BaMn2As2 in I4/mmm by DFT-r2SCAN → m_spin(Mn) 3.94 μB; vs experiment: ordered moment 3.88 μB (for Mn, at 10 K, by neutron diffraction, on a powder)
L21 Cu2MnIn by DFT-r2SCAN → m_spin(Mn) 4.00 μB